cubic PtIn₂ (111)/cubic ZnS (111)B Schottky contact, coincidence cell 4 by r2SCAN+rVV10 with HSE06 band edges (remark: this method failed a lab check: a barrier's change between two metals on one substrate) => electron barrier 1.70 eV, hole barrier 1.70 eV
tetragonal intermetallic Y₂In₂Al (space group P4/mbm) by r²SCAN => states at the Fermi level per eV per atom of its element (Y 4d) 0.65, states at the Fermi level per eV per atom of its element (In 5s) 0.031, states at the Fermi level per eV per atom of its element (In 5p) 0.25, states at the Fermi level per eV per atom of its element (Al 3p) 0.18
rock-salt PbSe (space group Fm-3m), on the r2SCAN+rVV10 structure by G0W0 and the Wannier-Mott model, for the lowest exciton, which may be dark or indirect (remark: with the binding by the Wannier–Mott model) => computed optical gap 0.87 eV [measured: band gap 0.28 eV (cubic)]
monoclinic KNiGa₂(PO₄)₃·2H₂O (001) surface (space group C2/c), O termination above a half-occupied layer of H and OH by r2SCAN+U => outer atoms move out from slab middle (O) 0.69 Å
cubic cesium indium vanadium bromide Cs₂InVBr₆ (space group Fm3̄m) by r2SCAN+U+rVV10 => field gradient Vzz (Br) 22.7 ×10²¹ V/m², field gradient's asymmetry (Br) 0.14, quadrupole coupling size (Br) 169 MHz, highest NQR line (Br) 85.0 MHz
rocksalt TiC by BLYP => isotropic shear modulus 167 GPa, isotropic Young's modulus 403 GPa, isotropic Poisson's ratio 0.211, elastic constant C11 454 GPa, elastic constant C12 122 GPa, elastic constant C13 122 GPa [measured: shear modulus 186 GPa (face centered cubic), Young's modulus 430 GPa (298 K), Poisson's ratio 0.19 (bulk value), C11 500 GPa, C12 113 GPa (NaCl structure)]
orthorhombic CaSbO₂I (space group Cmcm) by r²SCAN => nearest neighbours (Sb–O) 2.11 Å, nearest neighbours (Ca–O) 2.38 Å, nearest neighbours (Ca–I) 3.40 Å
tetragonal calcium yttrium gallium oxide CaY₂GaO (space group P4/mmm) by MACE-MPA-0 (machine-learned potential) => lowest optical phonon at the zone centre (negative if imaginary) 105.0 cm⁻¹
AgIn4F12 (space group I4/mmm) by r²SCAN => mean Bader basin volume (Ag) 19.1 Å³, mean Bader basin volume (In) 12.0 Å³, mean Bader basin volume (F) 16.1 Å³
tetragonal intermetallic TiAgZn (space group P4/nmm) by r²SCAN => states at the Fermi level 0.40 per eV per atom
rhombohedral BaSiO₃ (space group R3̄m) by r²SCAN => net magnetic moment 0.00 μB per atom
tetragonal intermetallic La₅Ag₄Sn (space group P4/mmm) by PET-OMat-S (machine-learned potential) => volume 28.7 Å³ per atom
tetragonal intermetallic Ca₃ZrZn₄ (space group P4/mmm) by r²SCAN => shear modulus 31.6 GPa, Young's modulus 78.1 GPa, Poisson ratio 0.24, density 4.37 g/cm³, hydrostatic bulk modulus 49.3 GPa, universal anisotropy index 0.65
monoclinic cesium calcium cadmium selenide Cs₂CaCd₂Se₄ (space group C2/m), -3% (010) biaxial strain by GGA-PBEsol => lowest optical phonon at the zone centre (negative if imaginary) 47.91 cm⁻¹, mean electronic relative permittivity 5.617, long-wavelength refractive index (mean over directions) 2.370
tetragonal intermetallic HfAu (space group P4/nmm) by PBEsol + SOC => plasma energy (a) 4.6 eV, plasma energy (c) 3.6 eV
C2H6KN4O4P (space group Fdd2), (110) surface, ending in H over O, N, C (out of CH2), 2 H (out of CH2), H, ON, OH2, 2 N and O, from the bulk band edges by HSE => surface ionization energy 7.58 eV
orthorhombic yttrium rhodium carbide YRhC₂ (space group Amm2), uniaxially strained by -1% along [010] by GGA-PBEsol (remark: doubtful) => mean Fermi velocity 3.513 10⁵ m/s
α-La₂W₂O₉ by r²SCAN => energy above hull 0.0 meV/atom, cohesive energy 6.83 eV/atom, density 7.47 g/cm³, formation energy with spin-orbit coupling -3.025 eV/atom [measured: formation enthalpy -3707 kJ/mol]
Fe2V4O13 (space group P21/c) by r2SCAN+U => electron mass (along b) 11 m_e, electron mass (at 8° from the normal to the ab plane) 16 m_e
orthorhombic FeAt₂ (space group Ibam) by r2SCAN+rVV10 => nearest neighbours (Fe–At) 2.70 Å
monoclinic intermetallic Ca₂Ir₂InGa₃ (space group Cm) by r²SCAN => absorption of a small sphere in water (400 to 700 nm) 21 μm²/μm³, absorption of a small sphere in water (700 to 1350 nm) 5.9 μm²/μm³
trigonal zirconium tantalum tin telluride ZrTaSnTe₆ (space group P3m1) by r2SCAN+D3(BJ) => density 7.073 g/cm³, mean distance to the nearest neighbour 2.877 Å, lattice constant a 3.936 Å, lattice constant c 20.24 Å, mean distance from the Te site to its 3 nearest neighbours 2.878 Å
crystalline Hf3W on amorphous HfO2 with 2 O/nm² between them by r2SCAN with HSE06 band edges (remark: a learned potential made the glass; doubtful) => hole barrier 4.366 eV
cubic MnTeSe (space group F4̄3m) by r²SCAN => volume 24.8 Å³ per atom
monoclinic CsKGeSeS₂ (space group C2/m) by r2SCAN+rVV10 => mean Bader basin volume (Cs) 38.1 Å³, mean Bader basin volume (K) 22.6 Å³, mean Bader basin volume (Ge) 14.1 Å³, mean Bader basin volume (Se) 42.8 Å³, mean Bader basin volume (S) 35.2 Å³
monoclinic lanthanum platinum phosphide La₂Pt₈P (space group Cm) by r²SCAN => density of states within about 0.4 eV of the Fermi level 0.425 states/eV per atom
trigonal intermetallic ZrRh₃Zn₂ (space group P3̄m1) by r²SCAN => shear modulus 73 GPa, Young's modulus 194 GPa
monoclinic intermetallic Ca₂Pd₂Ga₃ (space group C2/m) by r²SCAN => absorption of a small sphere in water (400 to 700 nm) 23 μm²/μm³, absorption of a small sphere in water (700 to 1350 nm) 6.5 μm²/μm³
monoclinic SrPb(OH)₂Br₂ (space group Cm) by r2SCAN shifted to the HSE06 gap + SOC => refractive index at 589 nm (nearly perpendicular to the ab plane) 1.96, refractive index at 589 nm (along b) 2.02, refractive index at 589 nm (at 7° from a) 2.09
Zn17RhW18N36 (space group C2/m) by r²SCAN (remark: the magnetic order is undecided) => net magnetic moment 0.01 μB per atom
orthorhombic cesium neodymium cadmium telluride CsNdCdTe₃ (space group Cmcm), temperature: 300 K by r2SCAN+rVV10 => lattice thermal conductivity 0.91 W/(m K), isotopically pure lattice thermal conductivity 0.92 W/(m K), lattice thermal conductivity in 100 nm grains 0.74 W/(m K), lattice thermal diffusivity 0.86 mm²/s, isochoric heat capacity 1.06 MJ/(m³ K), heat capacity weighted anharmonic linewidth percent of frequency 2.5
Y2FeAu (space group P4/mmm) by LDA (remark: doubtful) => net magnetic moment 0.00 μB per atom